tetradymite-type Sb2Te2Se was studied in r2SCAN+rVV10, where its compression modulus equals 31 GPa. When it is measured, the bulk modulus is 44 GPa (powder, high-pressure X-ray diffraction). Within r2SCAN+rVV10, CsCdNpTe3 (space group Cmcm) is found to have a Np spin moment magnitude (with SOC) of 3.73 Bohr magnetons and a net spin moment μ_S from a spin-orbit calculation of 3.88 μB per formula unit. Within r2SCAN+rVV10, KGaSb (space group #59) is found to have an absolute value of eQV_zz/h at the antimony nucleus of 200 MHz and a highest nuclear quadrupole resonance frequency of antimony of 59.9 MHz. Within r²SCAN, K2Mg(H2P2O7)2·2H2O (space group #2) is found to have an average atomic basin volume of potassium from Bader analysis of 20.9 Å^3, an average atomic basin volume of magnesium from Bader analysis of 4.6 Å^3, an average atomic basin volume of hydrogen from Bader analysis of 1.5 Å^3, an average atomic basin volume of phosphorus from Bader analysis of 2.9 Å^3 and an average atomic basin volume of oxygen from Bader analysis of 17.4 Å^3. Within SCAN+rVV10, ordered Cd0.5Hg0.5S (space group #5) (remark: doubtful: it includes the strain energy of another functional's geometry) is found to have a formation energy referenced to the P3221 phases of HgS and CdS of 23.04 meV atom⁻¹. Within SevenNet-0+D3(BJ) (machine-learned potential), SrMgSb (space group #139) (2 GPa) is found to have a lowest zone-center optical phonon frequency (negative if imaginary) of 44.09 1/cm. Within r2SCAN+rVV10, Ag2AlAsSe4 (space group #82) is found to have a rate of change of the band gap with pressure of -56.4 meV/GPa, a calculated V(dE_g/dV) of 3.14 eV, a calculated volume deformation potential of the minimum direct band gap of 2.10 eV and a bulk modulus under hydrostatic loading of 55.7 GPa. Within r²SCAN, Na2AsS3 (space group #12) is found to have an E_above_hull of 11 meV atom⁻¹, an atomisation energy per atom of 3.16 eV/atom and a density ρ of 2.51 g/cc. ordered PbSnTe0.5S0.5Se (space group #8) (1/1 superlattice) was studied in r2SCAN+rVV10 (remark: doubtful), where its hole effective mass (harmonic mean over directions) equals 0.269 m_e. YHg (space group #221) was studied in r²SCAN, where its phonon cut-off frequency ν_max equals 153 1/cm, its average phonon frequency ⟨ω⟩ equals 84 1/cm, its Debye temperature from the mean lattice vibrational frequency equals 161 K, its largest gap in the phonon spectrum equals 0 1/cm, its zero-point energy correction equals 15.6 meV atom⁻¹ and its c_V(298 K) equals 0.169 J g⁻¹ K⁻¹. The (001) facet of W(PO4)F (space group #15) (terminated by PF over O, from the bulk band edges) was studied in HSE06, where its CBM depth below vacuum equals 4.11 eV. CdZn2S3 (space group #9) was studied in r2SCAN+rVV10, where its density ρ equals 4.46 g/cc, its E_hull (compound itself excluded from the hull) equals 9 meV atom⁻¹ and its atomisation energy per atom equals 3.22 eV/atom. Within r²SCAN, Ca2C2At (space group #15) is found to have a width of the hyperbolic region of 0.41 eV and a mean interband ε″ (800–2500 nm) of 3.7. La2Au4Ge3Bi (space group #115) was studied in r²SCAN, where its unscreened plasma frequency equals 3.37 eV, its Fermi-surface rms average of v_F equals 5.25 ×10⁵ m/s, its ρ_0 × λ equals 24.9 ×10⁻¹⁶ Ω m², its ħω_p,min equals 2.45 eV, its maximum plasma frequency equals 3.75 eV and its resistivity–mean free path product along the best axis equals 20.5 ×10⁻¹⁶ Ω m². Within r2SCAN+rVV10, CaAuBi (space group #216) is found to have a reflectivity (450 nm) of 52 %, a reflectivity (550 nm) of 47 %, a reflectivity (633 nm) of 48 % and a reflectivity (650 nm) of 48 %. NiCuIn2 (space group #187) was studied in r²SCAN, where its cell volume per atom equals 16.8 Å³/atom. Within r²SCAN, SrPd4Ge12 (space group #204) is found to have an unscreened Drude plasma energy of 3.43 eV, a lowest plasmon energy of 16.50 eV, a −ε_1/ε_2 at 633 nm of 0.06, a fraction of incident sunlight absorbed by an opaque specimen of 34 %, a VLT (10 nm film) of 18 % and a mean interband ε″ (800–2500 nm) of 60. Within r²SCAN, Hf3Zr2In (space group Cmmm) is found to have an ε″ (interband, 0.5 eV) of 68, an ε″ (interband, 0.75 eV) of 55, an ε″ (interband, 1 eV) of 48, an ε″ (interband, 1.25 eV) of 36, an ε″ (interband, 1.5 eV) of 29 and an ε″ (interband, 2 eV) of 18. Within r2SCAN+D3(BJ), a 2D sheet of ScTeI (space group #59) (thickness of 3 layers) is found to have a cleavage energy E_cl of 0.25 J/m2. Within r²SCAN, SmAg2In (space group #225) is found to have a cell volume per atom of 21.6 Å³/atom. In experiments on it, the volume is 21.45 Å³/atom (diffraction). Within r²SCAN, MgHf3Ru2 (space group #123) is found to have a color coordinate L* of 80, an a* of 0.00, a CIELAB b* (+ yellow, − blue) of 8 and a chroma in the CIE L*a*b* colour space of 8. W2Fe3Pt4 (space group #12) was studied in r²SCAN, where its ⟨q_Bader⟩(W) equals 0.94 e, its ⟨q_Bader⟩(Fe) equals 0.51 e and its ⟨q_Bader⟩(Pt) equals -0.85 e. HgB2C8As8 (space group #164) was studied in rev-vdW-DF2, where its cell volume per atom equals 26.0 Å³/atom. ordered Mg0.8Zn0.2O (space group #15) was studied in HSE06, where its magnetic moment per atom equals 0.00 μ_B/atom.